crystal	symmetry	system	functional	result	observed
Tl<sub>2</sub>O	#166	2D sheet, 1-layer slab	r²SCAN+rVV10	cleavage energy 0.37 J/m2	-
alpha-CsPbBr<sub>3</sub>	-	-	r²SCAN+rVV10	hole effective mass in the heaviest direction 0.17 m₀; splitting between the top two valence bands at the VBM 1.83 eV; minimum energy separation to the next conduction band for states near the CBM 0.00 eV; closest approach in energy of the top valence band to the next lower band around the VBM 1.73 eV	CsPbBr3 (Pnma): hole mass = 0.26 m_e (angle-resolved photoelectron spectroscopy)